Simulation summary

formula	symmetry	case	functional	remark	result	measured
Sr2NiSn2	C2/m	-	r²SCAN	-	permittivity at 633 nm (ε1) 0.10; permittivity at 633 nm (ε2) 14	-
BeS (110)/CaMg<sub>2</sub>Bi<sub>2</sub> (10-11) interface	-	-	r²SCAN+rVV10 with HSE06 band edges	-	valence offset (film less substrate) -3.74 eV	-
K<sub>2</sub>HgNp<sub>3</sub>O<sub>12</sub>	#12	-	r²SCAN shifted to the HSE06 gap	-	theoretical onset above band gap 0.80 eV; onset of direct absorption at 10 per μm 3.76 eV; direct absorption at 589 nm 0.00 per μm; efficiency of an ideal solar cell 0.5 μm thick by direct absorption 2.5 %	-
LaVMnP2	I-4m2	-	PET-OMat-S (machine-learned potential)	-	bulk modulus 83 GPa	-
LaZrSb<sub>2</sub>	#166	-	r²SCAN+rVV10	-	volume 29.1 Å³/atom	-
Co2Pt9Zn	P4/mmm	-	r²SCAN	-	volume 14.6 Å³/atom	-
GaTeSe<sub>2</sub>	#6	-	r²SCAN+rVV10	-	theoretical least direct gap 0.82 eV; theoretical band gap with spin-orbit coupling 0.78 eV	-
CaRu<sub>2</sub>Si<sub>2</sub>	#70	-	HSE06	-	theoretical band gap 0.00 eV	-
Cu3Au-type HfIr<sub>3</sub>	-	-	r²SCAN	-	bulk modulus 301 GPa	bulk modulus = 297.9 GPa (sound velocity)
lapieite (CuNiSbS<sub>3</sub>)	-	copper-on-nickel antisite	r²SCAN with HSE06 band edges	further charges may be stable	transition level above valence band (0/-1) 1.00 eV; transition level below conduction band (0/-1) 0.42 eV	-
chalcopyrite cadmium tin arsenide	-	manganese-on-cadmium substitution, on 1 of 8 sublattice sites	HSE06	doubtful: it includes the strain energy of another functional's geometry	substitution energy -0.26 eV	-
Sr28In11	Imm2	-	r²SCAN	-	plasma frequency 0.81 eV; rms Fermi velocity 2.13 ×10⁵ m/s; resistivity times mean free path 178 ×10⁻¹⁶ Ω m²; lowest plasma frequency 0.30 eV; highest plasma frequency 1.08 eV; resistivity times mean free path along best axis 114 ×10⁻¹⁶ Ω m²	-
Hf<sub>3</sub>Pd/a-ZrO<sub>2</sub> stack	-	-	r²SCAN	a learned potential made the glass	work function of the parted electrode 3.613 eV; unrelaxed work of separation 4.156 J/m²	-
gallium(III) nitride	#36	-	PBEsol	-	bulk modulus 188 GPa	GaN (hexagonal, P63mc): bulk modulus = 210 GPa (Voigt average of measured single-crystal stiffnesses)
TlSrCeCl6	P-31c	-	r²SCAN+U	-	electron density of states mass 33 m_e; effective density of conduction states at 300 K 4.8e+21 per cm³; distance to the next conduction band of its spin 0.00 eV; distance to the conduction bottom of the other spin 0.83 eV; hole density of states mass 24 m_e; effective density of valence states at 300 K 3e+21 per cm³	-
AgBiOS	#129	-	HSE06 + SOC	-	undoped Seebeck coefficient (a, 600 K) -268 μV/K; undoped Seebeck coefficient (a, 900 K) -214 μV/K; undoped Seebeck coefficient (c, 600 K) -480 μV/K; undoped Seebeck coefficient (c, 900 K) -348 μV/K	-
Ba<sub>6</sub>Pt<sub>2</sub>P	#12	-	r²SCAN+rVV10	-	absorption of a small sphere in water (400 to 700 nm) 23 μm²/μm³; absorption of a small sphere in water (700 to 1350 nm) 14 μm²/μm³	-
YTiZr	P3m1	on the lattice of YScZr	r²SCAN	-	density of states within about 0.2 eV of the Fermi level 1.801 states/eV per atom; mean Fermi velocity 2.061 10⁵ m/s; Drude plasma energy (mean over directions) 3.098 eV; Drude plasma energy (in the basal plane) 3.309 eV; Drude plasma energy (along c) 2.625 eV; resistivity times mean free path, ρλ (mean over directions) 12.61 10⁻¹⁶ Ω m²	-
Sr<sub>4</sub>Ru<sub>6</sub>O<sub>18</sub>Cl	#197	-	r²SCAN	-	log moment slope with log volume 0.28; hydrostatic bulk modulus 90.9 GPa	-
Ti<sub>2</sub>IrPd<sub>2</sub>PtAl<sub>2</sub>	#115	-	r²SCAN	-	mean Bader basin volume (Ti) 9.2 Å³; mean Bader basin volume (Ir) 25.0 Å³; mean Bader basin volume (Pd) 18.9 Å³; mean Bader basin volume (Pt) 24.4 Å³; mean Bader basin volume (Al) 6.4 Å³	-
HfSiYO<sub>x</sub> glass (Hf:Si:Y = 56:39:5)	-	-	r²SCAN with HSE06's shift	a learned potential made the glass	theoretical Tauc gap 5.795 eV; refractive index at 633 nm 1.867	-
Y<sub>2</sub>SiO<sub>5</sub> (11-1)/SrCaGe (001) interface	-	-	r²SCAN+rVV10 with HSE06 band edges	-	valence offset (film less substrate) -5.26 eV; conduction offset (film less substrate) 0.446 eV	-
CsAlSe<sub>3</sub>	#9	-0.8% equibiaxial strain in (001)	r²SCAN	-	lowest optical phonon at the zone centre (negative if imaginary) 29.35 cm⁻¹	-
Ga<sub>5</sub>Al	#140	-	r²SCAN	-	colour CIELAB (L*) 95; colour CIELAB (a*) 0.00; colour CIELAB (b*) -1; colour CIELAB (C*) 1	-